Computed values

RbKGa2Pb2 (space group P4mm)
functional: DFT (r2SCAN)
cell volume per atom: 33.0 Å^3/atom

Ag2MgSe4Sn (space group I-4), point defect V_Se, growth conditions most conducive to defect formation
functional: r2SCAN+rVV10 with HSE06 band edges
remark: further charges may be stable
formation energy ΔEf with the Fermi level at the center of the bandgap: 1.87 eV

Al5P3Se3 (space group Pmm2)
functional: DFT (r2SCAN)
vibrational frequency with the highest IR intensity: 433 1/cm
intensity of the strongest infrared line: 1088 km/mol
total integrated IR intensity: 4782 km/mol
highest polar LO phonon frequency: 486 1/cm

C15 Co2Ta
functional: optB88-vdW
cell volume per atom: 12.6 Å^3/atom
lab value: volume = 12.59 Å³/atom (diffraction)

NiSb3Ti5 (space group P6_3/mcm)
functional: DFT (r2SCAN)
ΔHf: -0.57 eV/atom

a-Ti33.33O66.67, point defect Fe_Ti, site-averaged
functional: hybrid DFT (HSE06)
remark: this method failed its lab check; a learned potential made the glass; the carrier often lies away from the defect
ε(2−/3−) − Ev: 3.66 eV
Ec − ε(2−/3−): 0.59 eV

BaAl2Se4 (space group Cccm), gap: HSE06, wavelength: 589, thickness: 500
functional: an independent-particle absorption spectrum (r2SCAN, shifted to HSE06's gap)
calculated energy of the absorption threshold above the fundamental gap: 0.33 eV
n(589 nm): 2.28
double refraction for 589 nm light: 0.080

Pd3Sn/3C-SiC(110) contact
functional: DFT (r2SCAN)
areal energy density of the interface: 1.46 J m-2

Ag2La3Si4 (space group C2/m)
functional: DFT (r2SCAN)
stiffness matrix element C44: 58.5 GPa
stiffness matrix element C55: 48.7 GPa
stiffness matrix element C66: 56.3 GPa
stiffness matrix element C15: -15.1 GPa
stiffness matrix element C25: -1.3 GPa
stiffness matrix element C35: -15.5 GPa

calcium superoxide (Ca(O2)2) (space group P2/m)
functional: r2SCAN+rVV10
energy above the hull (EAH): 87 meV/atom
cohesive energy: 4.00 eV/atom
theoretical density: 2.60 g/cm^3

IrMg3O5 (space group P-42_1m)
functional: DFT (r2SCAN)
theoretical density: 6.41 g/cm^3
formation energy with respect to competing phases: 99 meV/atom
cohesive energy: 5.14 eV/atom
density of states at the Fermi energy: 0.13 per eV per atom

O11V2W2 (space group R-3m)
functional: r2SCAN+D3(BJ)
electron effective mass m*: 0.69 m_0

Cu7Ga (space group Fm-3m)
functional: DFT (PBEsol)
remark: doubtful: the k-mesh, or the interpolation on it, may be too coarse
DOS within ~0.2 eV of EF: 0.255 states/eV per atom

GdPPt (space group P-6m2)
functional: DFT (r2SCAN)
mean Bader basin volume V_Bader of Gd: 16.4 Å3
mean Bader basin volume V_Bader of Pt: 22.9 Å3
mean Bader basin volume V_Bader of P: 18.9 Å3

Os2Si2Tm (space group I4/mmm)
functional: DFT (r2SCAN)
reflectance at 450 nm: 36 %
reflectance at 550 nm: 36 %
reflectance at 633 nm: 41 %
reflectance at 650 nm: 45 %

Ca3Cu2Ga9 (space group Immm)
functional: DFT (r2SCAN)
reflectance at 450 nm: 61 %
reflectance at 550 nm: 62 %
reflectance at 633 nm: 63 %
reflectance at 650 nm: 63 %